Crystal, Symmetry, Case, Functional, Remark, Result, experiment
calcium zinc molybdenum oxide (Ca2ZnMoO6), "P2_1/c, No. 14", 600 K, r²SCAN, -, lattice component of thermal conductivity (κl) 2.1 W/m-K; kL (no isotope scattering) 2.1 W/m-K; lattice contribution to the thermal conductivity with 100 nm grains 1.9 W/m-K; phononic thermal diffusivity 0.62 mm²/s; volumetric specific heat at constant volume 3.35 MJ/(m³ K); heat-capacity-weighted anharmonic phonon linewidth as a percentage of frequency 7.8, -
wurtzite BeO, -, "ε_[1-100] = -2.4%, uniaxial", GGA-PBEsol, -, volume 6.8 Å^3/atom, unstrained BeO (P63mc): volume 6.90 Å³/atom (diffraction)
Rh(NH3)3Cl3, "P2_1/m, No. 11", -, r2SCAN+rVV10, -, mh at 2° to the (100) plane normal 3.1 m_0; valence-band hole effective mass at an angle of 2° to c 6.6 m_0; effective hole mass parallel to b 8.0 m_0, -
rubidium cobalt selenide (RbCo2Se2), "I4/mmm, No. 139", -, GGA-PBEsol, -, net spin moment 0.35 Bohr magnetons per atom, -
MnNpO4(OH)2, "P-1, No. 2", -, HSE, -, theoretical minimum vertical gap between the valence and conduction bands 2.22 eV, -
ScMgZrRu intermetallic, "P4mm, No. 99", -, r²SCAN, -, volume 20.0 Å^3/atom, -
Sc3O2F5, Pnma, at 300 K, r²SCAN, -, phonon frequency at which cumulative κ_lat reaches 50% of the total 95 cm^-1; phonon frequency at which cumulative κ_lat reaches 90% of the total 253 cm^-1, -
Co2Pt, Cm, -, r²SCAN, -, plasma frequency ωp 5.83 eV; RMS Fermi velocity 4.54 ×10⁵ m/s; interconnect figure of merit ρλ 8.62 ×10⁻¹⁶ Ω m²; minimum plasma frequency 5.28 eV; highest plasma frequency ωp in any direction 6.54 eV; ρ0λ along the best axis 6.67 ×10⁻¹⁶ Ω m², -
Zn2Ge2AsP3, "C2, No. 5", As vacancy defect, r2SCAN with HSE06 band edges, further charges may be stable, "zero-phonon line energy E_ZPL for capture of an electron by the defect with charge 0 1.14 eV; Franck–Condon relaxation energy on electron trapping by the 0 charge state 0.23 eV; average phonon energy for electron capture in charge state 0 27 meV; lower limit of the Huang-Rhys parameter for electron capture at q = 0 8.6; classical barrier for nonradiative electron capture in the 0 charge state 0.90 eV; Eem (radiative e⁻ capture, initial charge 0) 0.91 eV", -
titanium vanadium molybdenum oxide (TiVMo2O6), "R3, No. 146", -, GGA-PBEsol, doubtful: it relaxed to a cell whose proportions differ from the given one's by over 8%, volume 10.2 Å^3/atom, -
c-Si, -, pair made of a substitutional N dopant and C in an interstitial position, HSE, -, (1+/0) defect level above the top of the valence band 0.43 eV; (1+/0) defect level below the bottom of the conduction band 0.71 eV; (0/1−) defect level above the top of the valence band 0.98 eV; (0/1−) defect level below the bottom of the conduction band 0.16 eV, -
Rb3HPo, "Pm-3m, No. 221", -, r2SCAN+rVV10, -, theoretical minimum vertical gap between the valence and conduction bands 2.68 eV; theoretical Eg^SOC 2.09 eV, -
FeIr3 intermetallic, "Pm-3m, No. 221", in the UIr3 lattice, DFT-LDA, -, C12 72.15 GPa; C44 110.5 GPa; highest spin magnetic moment among all atomic sites 3.020 μ_B; ν_VRH 0.192; longitudinal sound speed in the polycrystalline material 3.896 km s⁻¹; S-wave velocity of the polycrystalline material 2.404 km s⁻¹, -
Ba2Ag5LaSe5S, "Cm, No. 8", +1% biaxial strain parallel to (010), r²SCAN, -, largest Ba–ligand distance in the first coordination shell 3.395 Å; out-of-plane strain normal to (010) -0.776 %, -
kononovite (NaMg(SO4)F), -, -, r²SCAN, -, E_form -2.40 eV per atom, -
Mn3PS8, "R-3m, No. 166", -, r2SCAN+rVV10, -, stiffness coefficient c11 176 GPa; stiffness coefficient c12 28.5 GPa; stiffness coefficient c13 10.8 GPa; stiffness coefficient c33 35.1 GPa; stiffness coefficient c44 7.8 GPa; stiffness coefficient c14 1.6 GPa, -